Calculated properties

Within SCAN+rVV10, TaW3S8 (Imm2) (at 3 GPa) is found to have a cell volume per atom of 17.3 Å3/atom. Within r²SCAN+U, AgNiAuF6 (P-31c) is found to have a B/G ratio of 3.98, a longitudinal wave speed cL of 3.44 km s⁻¹, a transverse acoustic velocity of 1.49 km s⁻¹, an average acoustic velocity of 1.68 km s⁻¹, a Debye characteristic temperature of 207 K and a minimum lattice thermal conductivity of 0.61 W m⁻¹ K⁻¹. Experimentally, C12H10AgN3O5 (C2) has a volume of 10.73 Å³/atom (198 K, diffraction). Within r²SCAN+rVV10, C12H10AgN3O5 (C2) is found to have a cell volume per atom of 9.9 Å3/atom. Within r²SCAN+rVV10, C6H12N6O10Zn (P-1) is found to have a specific heat cv at 298 K of 1.03 J/(g K). the (11-20) Cd4SnS4Se surface (R3m) (7.8 Å film) was studied in DFT-PBEsol, where its surface IP equals 4.73 eV. Within DFT-r2SCAN, Dy3Ni7B2 (P6_3/mmc) is found to have a Dy 5d PDOS at EF (states/eV/Dy atom) of 0.43, a Ni 3d PDOS at EF (states/eV/Ni atom) of 0.41 and a B 2p PDOS at EF (states/eV/B atom) of 0.29. SrIrGa5 (P4/mmm) was studied in DFT-r2SCAN, where its ρλ along the worst axis equals 20.1 ×10⁻¹⁶ Ω m². Within DFT-r2SCAN, Ti2V2Ru (I4/mmm) is found to have a cell volume per atom of 14.8 Å3/atom. Within r²SCAN+rVV10, Pb4HgSe5 (I4/mmm) is found to have an abs. cross section per particle volume (small sphere in water, 400–700 nm) of 6.8 μm²/μm³ and an abs. cross section per particle volume (small sphere in water, 700–1350 nm) of 0.86 μm²/μm³. Within DFT-r2SCAN, Fe8Ga (I4/mmm) is found to have a largest atom-resolved magnetic moment of 2.78 μB, a μ0M of 2.26 T, an abs(P(EF)) of 40 % and an energetic preference for ferromagnetism over the lowest-lying alternative ordering of 218 meV per magnetic atom. In3GaAlAs5 (R3m) was studied in DFT-r2SCAN, where its lowest zone-center optical phonon frequency (negative if imaginary) equals 35.87 cm^-1. LiRhP2O7 (P21) was studied in DFT-HSE06, where its calculated VBM–CBM gap equals 3.58 eV. Pd5Pt (Cmmm) was studied in DFT-r2SCAN, where its lowest zone-center optical phonon frequency (negative if imaginary) equals 115.2 cm^-1. Y6GeSe5 (C2/m) was studied in DFT-r2SCAN, where its Drude plasma frequency equals 4.39 eV, its √⟨v_F²⟩ equals 6.72 ×10⁵ m/s, its figure of merit ρ0λ equals 18.1 ×10⁻¹⁶ Ω m², its lowest plasma frequency ωp equals 4.17 eV, its highest plasma frequency ωp in any direction equals 4.51 eV and its product of bulk resistivity and mean free path (ρ0λ) along the optimal axis equals 17.2 ×10⁻¹⁶ Ω m². La2Ru3CoZn4 (P-4m2) was studied in optB88-vdW (remark: doubtful: it includes the strain energy of another functional's geometry), where its E_f equals -0.06 eV per atom. Ba4Mn3O10 (Cmce) (at 600 K) was studied in r²SCAN+U, where its lattice thermal conductivity κL of an individual 100 nm crystallite along the a axis equals 1.8 W m⁻¹ K⁻¹, its lattice contribution to the thermal conductivity along b within one grain of size 100 nm equals 1.1 W m⁻¹ K⁻¹ and its phonon thermal conductivity in the c direction inside one 100 nm grain equals 1.7 W m⁻¹ K⁻¹. FeRh4CuGa2 (P4/mmm) was studied in DFT-r2SCAN, where its total magnetic moment per atom equals 0.61 μB/atom. Within DFT-r2SCAN, SrNiIrB2 (I-4m2) is found to have an interband imaginary permittivity ε″ at 3 eV of 10 and an interband imaginary permittivity ε″ at 5 eV of 5.4. Mg2VO4 (I4_1/amd) was studied in DFT-HSE06, where its calculated smallest valence-to-conduction band separation at the same k-point equals 2.37 eV. Within DFT-r2SCAN, Ba2LaAg5S6 (C2/m) is found to have a vibrational free energy F_vib at T = 50 K of 24 meV atom⁻¹, a vibrational free energy F_vib at T = 100 K of 18 meV atom⁻¹, a vibrational free energy F_vib at T = 200 K of -8 meV atom⁻¹, a vibrational free energy F_vib at T = 298 K of -45 meV atom⁻¹, a vibrational free energy F_vib at T = 600 K of -201 meV atom⁻¹ and a vibrational free energy F_vib at T = 1000 K of -468 meV atom⁻¹. Within DFT-HSE06, Tl3Er3ZrSe8 (R-3m) (remark: 4f levels left out) is found to have a calculated VBM–CBM gap of 1.21 eV. Hf2CrIr (Fm-3m) was studied in DFT-r2SCAN, where its total magnetic moment per atom equals 0.22 μB/atom. the (110) CuAl5 surface (Pmmm) (6.7 Å film) was studied in DFT-HSE06, where its calculated VBM–CBM gap equals 0.00 eV. Within DFT-HSE06, Ag2PO4 (I4/mmm) is found to have a calculated Eg (one spin channel) of 2.83 eV. Within r²SCAN+rVV10, ordered SnTe0.5Se1.5 (Pm) is found to have an avg. Bader vol. (Sn) of 17.7 Å³, an avg. Bader vol. (Te) of 36.7 Å³ and an avg. Bader vol. (Se) of 31.9 Å³. Experimentally, In2O3 (Ia-3) has a = 10.118 Å (bcc cubic). Within DFT-r2SCAN, cubic diindium trioxide is found to have a cell length a of 10.155 angstrom. Si3C (C2/m) (+0.75% biaxial strain in the (001) plane) was studied in Tersoff (force field), where its lowest zone-center optical phonon frequency (negative if imaginary) equals 149.6 cm^-1. Within r²SCAN+U, ilmenite-type MnGeO3 (R-3) is found to have an E_f of -2.00 eV per atom. Within mBEEF, L10 PtPd (on the lattice of MnPd) is found to have a density of electronic states g(E) within roughly 0.4 eV on either side of the Fermi level of 1.091 states/eV per atom. Within DFT-HSE06, the Ge_{La}-Y_{La} complex in hexagonal lanthanum sesquioxide (P-3m1) (remark: shallow levels aren't counted) is found to have a highest stable q of 1 e. Within DFT-HSE06, the (001) LiBeN surface (P2_1/c) (11.8 Å film) is found to have a surface energy σ of 2.66 J m-2. Within DFT-HSE06, AlVMoO7 (Pnma) is found to have an electronic part of the relative permittivity (εel) of 3.26, an index of refraction of 1.80, a double refraction of 0.198, a sub-bandgap reflectance of 0.082 and an electronic polarizability of 14.4 Å³ per formula unit.